Simulation summary

- Pnma YScO3(100) on I-42d CuInS2(110): r²SCAN+rVV10 work of separation 1.12 J m-2, minimum atom–atom distance between film and substrate 2.07 Å, interfacial dipole shift -1.21 eV
- MgRb₂GeTe₄ (I4̄2m, No. 121): r2SCAN formation enthalpy -0.86 eV per atom
- LaMg₂Si₂ (P4/mmm, No. 123): PBEsol electrical resistivity at 300 K 18.6 uOhm cm
- Cu₄Pt₃Ni₂ (C2/m, No. 12): r2SCAN Ni-site V_zz -1.97 ×10²¹ V/m², unsigned quadrupole coupling constant (QCC) of Ni 7.72 MHz, Ni NQR frequency ν_NQR (highest line) 3.87 MHz
- Ni₂₀Fe₃B₆ (Fm3̄m, No. 225): r2SCAN partial DOS of Fe 3d states at E_F per eV and Fe atom 0.48, partial DOS of Ni 3d states at E_F per eV and Ni atom 0.54, partial DOS of B 2p states at E_F per eV and B atom 0.22
- Ba2MgAs2 (Cmc21), Al on Mg's site: r²SCAN+rVV10 with HSE06 band edges ε(+/0) − E_v 1.44 eV, E_c − ε(+/0) 0.02 eV
- VCrCo (P4/nmm): r2SCAN L* 81, CIELAB a* (+ red, − green) 0.00, CIELAB yellow-blue coordinate b* 0.00, chroma C* 0.00
- RuMn₃S₆ (R3̄, No. 148): r2SCAN average net Bader charge per Mn atom 1.32 e, average net Bader charge per Ru atom 0.73 e, average net Bader charge per S atom -0.78 e
- Ta₂ZrHfSi₂ (I4mm, No. 107): r2SCAN ratio of absorption cross-section to particle volume for a small sphere suspended in water at wavelengths of 400 to 700 nm 14 μm²/μm³, ratio of absorption cross-section to particle volume for a small sphere suspended in water at wavelengths of 700 to 1350 nm 4.8 μm²/μm³
- Ru₅Si (P2/m, No. 10): PET-OMat-S (machine-learned potential) V/N 13.7 A^3/atom
- Ta₂MnZn₂O₈ (C2/c, No. 15): r²SCAN+U formation enthalpy -2.60 eV per atom
- K3ScF6 (P21/c): r2SCAN CB effective mass m_e* at 3° from the a* direction 0.61 mₑ, m_e* perpendicular to that axis 0.62 mₑ
- InScSe₂ (R3m, No. 160), interstitial Sc (Scᵢ): HSE06 (remark: further charges may be stable) ε(+/0) − E_v 0.40 eV, E_c − ε(+/0) 0.00 eV
- V₂NbS₃ (R32, No. 155): HSE06 (remark: doubtful: it includes the strain energy of another functional's geometry) formation enthalpy -0.95 eV per atom
- Ag3Ga2Sn (Cmcm): r2SCAN interband contribution to ε_2 at 0.5 eV 82, interband contribution to ε_2 at 0.75 eV 48, interband contribution to ε_2 at 1 eV 47, interband contribution to ε_2 at 1.25 eV 46, interband contribution to ε_2 at 1.5 eV 31, interband contribution to ε_2 at 2 eV 19
- Tl2Cd3Te4 (Pm), no spin: r²SCAN+rVV10 B_0 34 GPa
- RhCo₃Si₂ (P4/nmm, No. 129): r2SCAN (remark: the magnetic order is undecided) maximum magnetic moment on an individual atom 1.34 μB, saturation magnetization 0.50 T, abs((N_↑ − N_↓)/(N_↑ + N_↓)) at E_F 7 %, energy of the lowest non-ferromagnetic order relative to the ferromagnetic state 1 meV per magnetic atom
- zinc-blende beryllium telluride, carriers: holes: full matrix elements in PBEsol, on HSE06's bands full-matrix-element hole mobility 780 cm² V⁻¹ s⁻¹
- cubic GaMn₃ (Fm3̄m, No. 225): HISS calculated E_g 0.00 eV; vs measured: GaMn3 (tetragonal DO22, I4/mmm): band gap = 0 eV (a metal, no gap)
- CuAuBr₆ (R3̄, No. 148): r2SCAN crystallographic density D_x 5.697 g/cc, average nearest-neighbor distance 2.541 Å, a 6.579 Å, c lattice constant 17.26 Å, average Br-site bond length (2 nearest neighbors) 2.556 Å
- MoNa₄O₅ (P1̄, No. 2): r2SCAN dE_g/dP 18.4 meV/GPa, calculated change in band gap per unit volumetric strain -0.99 eV, calculated derivative of the smallest direct gap with respect to ln V -1.11 eV, incompressibility K 54.0 GPa
- Al₂SiO₅ (Pnnm, No. 58): r2SCAN phonon cut-off frequency ν_max 1115 cm^-1, mean vibrational frequency 526 cm^-1, T_D derived from the average phonon frequency 1008 K, maximum phonon gap 26 cm^-1, zero-point energy correction 97.7 meV/atom, specific heat capacity at constant volume c_V (T = 298 K) 0.753 J/(g K); vs measured: Debye temperature = 838 K (single crystal, from elastic constants, mean sound speed from measured single-crystal elastic constants)
- Ir2AlSi (Fm-3m): r2SCAN calculated E_g 0.00 eV
- NiK₂H₆ (Fm3̄m, No. 225): r2SCAN K-site V_zz 0.00 ×10²¹ V/m², Ni-site V_zz 0.00 ×10²¹ V/m², H-site V_zz 1.16 ×10²¹ V/m², η_Q(H) 0.00, unsigned quadrupole coupling constant (QCC) of H 0.080 MHz, H NQR frequency ν_NQR (highest line) 0.060 MHz
- Np₂CeBa₃O₉ (P3̄m1, No. 164): r2SCAN m*_DOS (electrons) 36 mₑ, effective density of states in the conduction band at 300 K 5.4e+21 cm⁻³, energy difference from the first conduction band to the next with the same spin 0.00 eV, hole mass 9.6 mₑ, density of states effective mass of holes 7.0 mₑ, effective valence band density of states (300 K) 4.7e+20 cm⁻³
- Mg2GeO4 (Fd-3m), Ge on Mg's site: r²SCAN with HSE06 band edges (remark: further charges may be stable) ZPL energy for hole capture by the 0 charge state 3.87 eV, lattice reorganization energy λ (h⁺ capture, initial q = 0) 1.28 eV, mean energy of the phonons coupled to hole capture by a centre of charge 0 66 meV, lower bound on the Huang–Rhys factor S for hole capture in charge state 0 19.6, classical barrier height E_b for nonradiative h⁺ capture at q = 0 1.31 eV, emission peak energy for radiative hole capture in charge state 0 2.59 eV
- thorium nitride bromide (ThNBr) (P4/nmm, No. 129), electrons in the conduction band: r²SCAN+SOC Seebeck coefficient at 600 K and a carrier concentration of 1e+18 cm⁻³ -543 uV/K, Seebeck coefficient at 600 K and a carrier concentration of 1e+19 cm⁻³ -346 uV/K, Seebeck coefficient at 600 K and a carrier concentration of 1e+20 cm⁻³ -163 uV/K, Seebeck coefficient at 600 K and a carrier concentration of 1e+21 cm⁻³ -41 uV/K
- apatite-type Sr₅HP₃O₁₂: HSE06 calculated minimum vertical gap between the valence and conduction bands 5.80 eV, bandgap calculated with spin–orbit coupling (SOC) 5.73 eV
- AlInN₂ (I4̄2d, No. 122), C substitutional on N (CN): r²SCAN with HSE06 band edges ZPL energy for hole capture by the -1 charge state 1.47 eV, lattice reorganization energy λ (h⁺ capture, initial q = -1) 0.40 eV, mean energy of the phonons coupled to hole capture by a centre of charge -1 59 meV, lower bound on the Huang–Rhys factor S for hole capture in charge state -1 6.8
- polonium dioxide (PoO₂) (Fm3̄m, No. 225): N12-SX calculated E_g 2.86 eV
- MgCrVP₂O₈F₂ (P1, No. 1): r²SCAN+U asymptotic Curie temperature 6.4 K
- K4Ag3Br10 (I4/mmm): r²SCAN+rVV10 calculated E_g 0.00 eV